First-principles data

WC run on BaCuSn (P6̄m2, no. 187) finished: cell volume per atom = 28.7 Å3/atom
DFT-PBEsol run on super-Cmcm indium(III) antimonide finished: cell volume per atom = 27.2 Å3/atom [lab value: InSb (F-43m): volume 33.98 Å³/atom (diffraction)]
DFT-r2SCAN run on Rb2KAlO3 (Cmme) finished: cell volume per atom = 18.1 Å3/atom
DFT-r2SCAN run on Ba₆Ag₂Al (Immm, no. 71) finished: cell volume per atom = 43.8 Å3/atom
DFT (LDA) run on Pd₄AuCuSn₂ (Pmmm, no. 47), (001)-plane biaxial strain: -3% finished: cell volume per atom = 15.2 Å3/atom
rVV10 run on ZrSnSe₄ (Imm2, no. 44) finished: cell volume per atom = 27.2 Å3/atom
DFT-r2SCAN run on Ba₃Nb₂Mo₂O₁₂ (C2/c, no. 15) finished: cell volume per atom = 13.8 Å3/atom
DFT-HSE06 run on NaLiZn₄In₂Te₈ (Pm, no. 6) finished: cell volume per atom = 32.2 Å3/atom
DFT-r2SCAN run on CaLa2Cu2O7 (I4/mmm) finished: cell volume per atom = 12.2 Å3/atom
PET-MAD-S 1.6 (machine-learned potential) run on Hf₆GeAs₂ (P6̄, no. 174) finished: cell volume per atom = 19.2 Å3/atom
DFT-r2SCAN run on Pd₁₂Cu₃Au (P4/mmm, no. 123) finished: cell volume per atom = 14.5 Å3/atom
DFT-PBEsol run on Sr₃CaO₄ (Pm3̄m, no. 221) finished: cell volume per atom = 16.1 Å3/atom